DFT results

SnCrBiO6 [P4_2nm, tetragonal] by r2SCAN+U and HSE06 → ion-clamped dielectric constant 5.02, lattice contribution to the permittivity ε_latt 7.20, RI 2.24, birefringence 0.169, sub-bandgap reflectance 0.147, electronic polarizability 14.7 Å³ per formula unit
PtMgY2O6 [P2_1/c, monoclinic] by r²SCAN → ion-clamped dielectric constant 4.73, lattice contribution to the permittivity ε_latt 10.4, RI 2.18, birefringence 0.054, sub-bandgap reflectance 0.137, electronic polarizability 15.2 Å³ per formula unit
dehydroxylated pyrophyllite (Al2Si4O11) by r2SCAN and r2SCAN+rVV10 → ion-clamped dielectric constant 2.37, lattice contribution to the permittivity ε_latt 2.47, RI 1.54, birefringence 0.027, sub-bandgap reflectance 0.045, electronic polarizability 16.2 Å³ per formula unit
NbRbB2O6 [Pmn2_1, orthorhombic] by r²SCAN → ion-clamped dielectric constant 3.16, lattice contribution to the permittivity ε_latt 6.93, RI 1.78, birefringence 0.047, sub-bandgap reflectance 0.078, electronic polarizability 14.1 Å³ per formula unit [experiment: NbRbB2O6 (phase not stated): refractive index = 1.757 (at 589 nm, least principal value)]
Cu2NiO3 [Pmmn] by r2SCAN+U and HSE06 → ion-clamped dielectric constant 5.46, lattice contribution to the permittivity ε_latt 5.11, RI 2.34, birefringence 0.379, sub-bandgap reflectance 0.161, electronic polarizability 8.41 Å³ per formula unit
SnSiF6 [Fm-3m, cubic] by HSE06 → ion-clamped dielectric constant 2.08, RI 1.44, birefringence 0.000, sub-bandgap reflectance 0.033, electronic polarizability 8.70 Å³ per formula unit
Sr3Al4O9 [P-1] by HSE06 → ion-clamped dielectric constant 2.72, RI 1.65, birefringence 0.006, sub-bandgap reflectance 0.060, electronic polarizability 20.0 Å³ per formula unit
AlGaN2 [P3m1, trigonal] by HSE06 → ion-clamped dielectric constant 4.61, RI 2.15, birefringence 0.033, sub-bandgap reflectance 0.133, electronic polarizability 5.68 Å³ per formula unit [experiment: Al0.5Ga0.5N (alloy, P63mc): electronic permittivity = 4.4 (film, in the basal plane, infrared ellipsometry)]
BaCaPb [Pnma] by r²SCAN → ion-clamped dielectric constant 15.5, lattice contribution to the permittivity ε_latt 11.5, RI 3.94, birefringence 0.144, sub-bandgap reflectance 0.354, electronic polarizability 23.1 Å³ per formula unit
pseudocubic In2CdSe4 by r2SCAN and r2SCAN+rVV10 → ion-clamped dielectric constant 6.69, lattice contribution to the permittivity ε_latt 3.63, RI 2.59, birefringence 0.025, sub-bandgap reflectance 0.196, electronic polarizability 31.3 Å³ per formula unit
Ga2Os [Fddd, orthorhombic] by r²SCAN → ion-clamped dielectric constant 22.1, lattice contribution to the permittivity ε_latt 32.3, RI 4.70, birefringence 0.262, sub-bandgap reflectance 0.421, electronic polarizability 8.86 Å³ per formula unit
W2CuLaO8 [P-1, triclinic] by HSE06 → ion-clamped dielectric constant 4.26, RI 2.06, birefringence 0.156, sub-bandgap reflectance 0.121, electronic polarizability 20.3 Å³ per formula unit